Simulation summary

r2SCAN+U predicts that LuVO3 perovskite has a calculated smallest direct gap of 1.05 eV.

HSE06 predicts that orthorhombic Sr2PbO4 (Cmce) has a calculated smallest direct gap of 2.72 eV, a mass density of 6.62 g/cc and a decomposition energy (negative if stable) of 42 meV per atom. Experimentally, Sr2PbO4 (orthorhombic Pbam) has a band gap of 1.75 eV (powder, 300 K, UV-Vis diffuse reflectance).

r2SCAN+rVV10 predicts that monoclinic SrBiBSe4 (C2/m) has a calculated smallest direct gap of 1.58 eV and a calculated electronic band gap Eg with SOC included of 1.13 eV.

HSE06 predicts that tetragonal MnTaNbO6 (P42nm) has a calculated smallest direct gap of 2.75 eV and a calculated electronic band gap Eg with SOC included of 2.73 eV.

HSE06 predicts that trigonal NaLiReBr6 (P-31c) has a calculated smallest direct gap of 2.74 eV.

HSE06 predicts that hexagonal KTaSeS (P63mc) has a calculated smallest direct gap of 1.72 eV and a calculated electronic band gap Eg with SOC included of 1.17 eV.

r²SCAN gives monoclinic PdNbO4 (P21/c) a calculated smallest direct gap of 0.66 eV.

HSE06 predicts that In3VO6 (R-3) has a calculated smallest direct gap of 1.88 eV.